face-centered cubic Ir / DFT-LDA / longitudinal sound velocity: 5.67 km/s / S-wave velocity V<sub>S</sub>: 3.30 km/s / Debye temperature: 453 K; vs lab value: longitudinal speed of sound = 5.444 km/s (298 K, quasi-isotropic), transverse speed of sound = 3050 m/s (fcc), Debye temperature = 420 K (calorimetric, fit of specific heat)
film of SiGe(110) (F-43m) on Ga<sub>2</sub>AsP(100) (P-4m2) [zincblende (110)] / r2SCAN+rVV10 / reversible work per unit area to separate the interface into two free surfaces: 2.55 J/m2 / shortest interatomic distance across the interface: 2.29 Å / interface dipole: 0.17 eV
NaUGeO5 (C2/c) / HSE / calculated minimum direct energy gap: 3.91 eV
tetragonal HfSi<sub>2</sub>Ti<sub>2</sub> (P4/mbm) / r²SCAN / elastic constant C<sub>11</sub>: 338 GPa / elastic constant C<sub>12</sub>: 60.6 GPa / elastic constant C<sub>13</sub>: 89.2 GPa / elastic constant C<sub>33</sub>: 206 GPa / elastic constant C<sub>44</sub>: 116 GPa / elastic constant C<sub>66</sub>: 98.1 GPa